formula & space group & case & functional & remark & result & experiment \\
\hline
Br6 K2 La1 Rb1 & R3, No. 146 & in the unit cell of RbK2LaI6 & HSE06 hybrid DFT & - & calculated smallest direct gap 5.405 eV & - \\
Na2CN2 & C2/m & (100) surface, 9.5 Å film & sX-LDA & - & calculated smallest direct gap 3.127 eV & - \\
tetragonal Hf1 O4 Sn1 & I-4m2, No. 119 & - & r2SCAN meta-GGA & - & calculated smallest direct gap 4.160 eV & - \\
CdZnS2 & Pmn21 & - & HSE06 hybrid DFT & - & calculated smallest direct gap 2.540 eV & - \\
cubic F1 Li3 O4 Se1 & P-43m, No. 215 & - & HSE06 hybrid DFT & - & calculated smallest direct gap 6.695 eV & - \\
triclinic C$_{16}$H$_{11}$N$_{3}$ & P-1, No. 2 & under an applied pressure of 1 GPa & M08-SO & - & calculated smallest direct gap 4.751 eV & - \\
tetragonal Bi2 Cs1 Mg4 Sb1 & P4/mmm, No. 123 & - & HSE06 hybrid DFT & - & calculated smallest direct gap 1.347 eV; shear modulus (Hill average) 14.09 GPa; Young's modulus (Hill average) 34.59 GPa; elastic constant C11 58.80 GPa; elastic constant C12 8.50 GPa; elastic constant C13 9.29 GPa & - \\
tetragonal Br5 I1 K2 Zr1 & I4mm, No. 107 & - & HSE06 hybrid DFT & - & calculated smallest direct gap 3.467 eV & - \\
tetragonal H1 Na1 S1 & I4/m, No. 87 & - & PBE0 & - & calculated smallest direct gap 4.691 eV & - \\
enargite-type Cu$_{3}$PSe$_{4}$ & - & [100] axis strained by +3%, remaining dimensions unchanged & HSE06 hybrid DFT & doubtful: the result may owe much to the strain of another method's geometry & calculated smallest direct gap 1.054 eV & unstrained Cu3PSe4 (Pmn21): band gap 1.35 eV (optical band gap) \\
La2OS2 & P4/nmm & - & HSE06+D3(BJ) & - & calculated smallest direct gap 0.670 eV; hole mass (harmonic mean over directions) 1.084 m_e & - \\
trigonal Hg1 Mg3 Te6 Zn2 & P3m1, No. 156 & - & rSCAN & - & calculated smallest direct gap 1.105 eV & - \\